## BaMg2P2 [P-3m1], antisite Mg on the Ba sublattice, at the allowed chemical potentials that minimize its formation energy
r²SCAN+rVV10 with HSE06 band edges results
remark: further charges may be stable
defect formation energy ΔH_D,q (q = 0, E_F = E_V): 0.90 eV

## Hf4TaC5 [R-3m]
r²SCAN results
maximum ρλ over the transport axes: 20.9 ×10⁻¹⁶ Ω m²

## CuAu-ordered Ga2AsP, substitutional Mn on the Ga site
HSE results
acceptor ionization energy (0/-): 0.37 eV
transition level ε(0/-) measured down from the CBM: 1.53 eV

## RhSn2 [I4/mcm]
r²SCANh results
cell parameter a: 6.443 Å
unit-cell edge length c: 5.615 Å
observed: a = 6.4, c = 5.64 Å (C16, above 500 C form)

## sodium nickel carbonophosphate [P21/m], for T = 300 K
r²SCAN+U results
v_median of heat-carrying phonons: 3.1 km s⁻¹

## Ca2MgPd2 [Immm], +1.6% (001) biaxial strain
GGA-PBEsol results
min. optical phonon freq. at Γ (imag. as negative): 96.83 cm-1

## RbNaTcO4 [I-4]
r²SCAN shifted to the HSE06 gap results
calculated offset of the absorption onset above the band gap: 0.23 eV
α_dir(589 nm): 0.00 per μm
ideal solar conversion efficiency of a 0.5 micron thick PV cell without phonon-assisted absorption: 3.7 %

## Re(0001) on an Er2O2Se(0001) substrate
r²SCAN+rVV10 results
shortest interatomic distance across the interface: 2.25 Å
interface dipole: 1.40 eV

## Ca2AgHgAs2 [P-6m2]
MACE-MPA-0 (machine-learned potential) results
elastic tensor component C44: 18.53 GPa
VRH Poisson's ratio: 0.346
isotropic aggregate V_P: 3.073 km s⁻¹
isotropic aggregate V_S: 1.490 km s⁻¹
Debye temperature from elastic wave velocities: 172.9 K

## Rb2MnMoN4 [C2]
r²SCAN results
D(E_F): 0.12 per eV per atom

## CsUVO6(021) surface [P21/c], terminated by a half-occupied layer of O, with Cs beneath, from the bulk band edges
HSE results
valence band maximum below the vacuum level: 7.17 eV

## A15 Mo3Ge, for T = 300 K
r²SCAN results
remark: metallic, and in good metals electrons carry most of the heat; the lattice part leaves out scattering by electrons, so may be too high
κ_el at 300 K from the Wiedemann–Franz relation: 48 W m-1 K-1
phononic part of the thermal conductivity: 27 W m-1 K-1
isotopically pure lattice thermal conductivity: 37 W m-1 K-1
κ_L at 100 nm grain size: 17 W m-1 K-1
thermal diffusivity α (lattice only): 10 mm²/s
volumetric specific heat at constant volume: 2.55 MJ/(m³ K)
heat-capacity-weighted relative anharmonic linewidth (% of phonon frequency): 0.22

## UOBr [R-3m]
r²SCAN+rVV10 results
mean Bader atomic volume of uranium: 20.1 Å3
mean Bader atomic volume of oxygen: 12.8 Å3
mean Bader atomic volume of bromine: 34.2 Å3

## Hf2Ti3C4 [C2/m], spin-orbit: if heavy
Ziman's formula (on r²SCAN's electron-phonon coupling, with PBEsol's spin-orbit correction) results
r2SCAN phonon-limited temperature coefficient of resistivity α at 300 K with any correction for spin-orbit coupling: 0.488 % per K

## La2In5Ge [Pbam]
r²SCAN results
perceptual lightness L*: 88
a*: -1
colour coordinate b*: 3
chroma C*: 3

## ZrAgZnIn [Pmmm]
r²SCAN results
⟨ε_2^inter⟩ (800–2500 nm): 24

## ZnInPS [R3m], temperature: 300, grain: 20, mass of: Zn, mass: 112.4
Boltzmann equation in r²SCAN+rVV10, with Zn's mass set to 112.4 results
share of κ_lat due to interband phonon tunnelling at 300 K (r2SCAN, Boltzmann equation, mass substitution on one element): 0.47 %
r2SCAN BTE 4ph share of heat-carrying phonon scattering at T = 300 K with mass substitution on one element: 16.1 %
phonon mean free path at 50% cumulative lattice thermal conductivity at 300 K (BTE, r2SCAN, one element's mass changed): 156.5 nm
r2SCAN phonon thermal conductivity in the a direction at 300 K from Boltzmann transport theory with one element's mass artificially altered: 11.47 W m-1 K-1
κ_L along b at 300 K (r2SCAN, phonon BTE, modified mass for one element): 11.47 W m-1 K-1
κ_ph ∥ c (300 K, phonon BTE, DFT-r2SCAN, modified mass for one element): 13.92 W m-1 K-1

## Ta2WSe2S4 [P3m1]
r²SCAN+rVV10 results
minimum Ta–S interatomic distance: 2.47 Å
minimum W–Se interatomic distance: 2.53 Å

## KNb12C8Se8(0001) surface [P-3m1]
r²SCAN results
work function: 2.30 eV

## stibnite-type BiSbSe3
r²SCAN+rVV10 results
EFG V_zz (Bi): 11.2 ×10²¹ V/m²
Bi-site field-gradient asymmetry parameter: 0.47
magnitude of e²qQ/h at the Bi site: 114 MHz
highest ν_NQR(Bi): 18.7 MHz
EFG V_zz (Sb): -19.1 ×10²¹ V/m²
Sb-site field-gradient asymmetry parameter: 0.01

## Ca2InGa [P4/mmm]
r²SCAN results
minimum Ca–Ga interatomic distance: 3.25 Å
minimum Ca–In interatomic distance: 3.25 Å

## C3H12GaN [R3m], 4 GPa
HSE06+BSE results
binding energy E_b of the lowest-energy direct exciton: 1.486 eV
lowest bright exciton energy: 5.487 eV
589 nm refractive index with excitonic contributions included: 1.805

## AgAsO4 [C2/c]
r²SCAN results
energy above the convex hull: 75 meV per atom
cohesive energy of the solid: 3.61 eV per atom
calculated density: 4.56 g/cm³

## Ti2Ir [Cmcm]
r²SCAN results
ω_p: 3.50 eV
rms Fermi velocity ⟨v_F²⟩^(1/2): 3.51 ×10⁵ m/s
ρ_0λ product: 14.6 ×10⁻¹⁶ Ω m²
minimum plasma frequency: 2.54 eV
maximum plasma energy ħω_p: 3.93 eV
figure of merit ρλ along the optimal transport axis: 11.2 ×10⁻¹⁶ Ω m²

## Heusler LiPd2Ge [Fm-3m]
HSE06+D3 results
cell parameter a: 5.906 Å
observed: a = 6.01 Å (Heusler (L2_1A type), X-ray diffraction)

## lanthanum tantalate [P2/c]
MACE-MPA-0 (machine-learned potential) results
atomic volume: 14.1 A^3/atom
observed: LaTaO4 (Cmc21): volume 13.63 Å³/atom (diffraction)

## ScAlSi2 [P-3m1]
GGA-PBEsol results
formation energy from the elements: -0.39 eV per atom

## Rb5Au2Te [I4/mcm]
r²SCAN results
spectral width of the indefinite-permittivity range: 0.00 eV
⟨ε_2^inter⟩ (800–2500 nm): 1.5

## Na3GaB4O9 [P21/m]
r²SCAN results
specific heat at constant volume at 298 K: 0.788 J/(g K)

## Ba2As2Se5 [Cc]
HSE results
calculated energy band gap: 0.00 eV
observed: Ba2As2Se5 (monoclinic Ba2As2Se5 type, P21): band gap 1.45 eV (powder, diffuse reflectance)

## La3ZrO [Pm-3m]
r²SCAN+rVV10 results
modulus of elasticity in shear: 30 GPa
modulus of elasticity: 79 GPa

## Fe2O3 [Ia-3]
PBEsol+DMFT at 600 K results
proportion of states on the magnetic ions at the poorer edge of the DMFT band gap, defined as 0 if the gap is absent or set by a broad band: 40 %